Calculated properties

crystal  space group  system  functional  result  expt.
Sr2MgO2Cl2  #12  -  r²SCAN+rVV10  theoretical density 3.62 g/cc; energy above the convex hull of competing phases 173 meV per atom; E_coh 4.85 eV/atom  -
AgMnCl3  Pm-3m  -  r²SCAN+U  theoretical density 3.74 g/cc; energy above the convex hull of competing phases 245 meV per atom  -
ThPdBi  #216  -  r²SCAN+rVV10  theoretical density 11.35 g/cc; energy above the convex hull of competing phases 132 meV per atom; E_coh 5.25 eV/atom; N(EF) 0.77 per eV per atom  -
B2 CsCl  -  -  r²SCAN+rVV10  theoretical density 4.10 g/cc; energy above the convex hull of competing phases -361 meV per atom; E_coh 3.39 eV/atom  density 3.988 g/cm³ (CsCl structure, 298 K, X-ray density, X-ray diffraction), cohesive energy 3.27 eV per atom
BaAlSiH  P3m1  -  DFT (PBEsol)  K0 54 GPa  -
cubic BaF2  -  at 7.5 GPa  PBEsol+D3(BJ)  atomic volume 17.2 Å3/atom  BaF2 (Fm-3m) at ambient pressure: volume 19.86 Å³/atom (diffraction)
InGaSe2  R3m  sheet, 3 layers  PBE+D3(BJ)  cleavage energy 0.32 J/m²  -
YPt2Sn  Fm-3m  -  optB88-vdW  formation enthalpy -0.85 eV/atom  -
HfNbCN  P3m1  -  DFT (PBEsol)  minimum optical phonon frequency ω_min at the Γ point (imaginary modes negative) 164.6 1/cm; ab-plane electron-phonon resistivity at 300 K 33.00 μΩ·cm; ρc (phonon-limited, 300 K) 15.52 μΩ·cm; λ 0.290; conduction-electron mean free path at 300 K 12.89 nm  -
La6TiVO12  #189  -  HSEsol  calculated VBM–CBM gap 0.00 eV  -
GdTe3  #63  -  r²SCAN+rVV10  theoretical density 7.40 g/cc; energy above the convex hull of competing phases -20 meV per atom; E_coh 4.04 eV/atom; N(EF) 0.20 per eV per atom  -
LiCu2Al  #225  on the lattice of LiAg2Al  DFT (PBEsol)  K0 32 GPa  -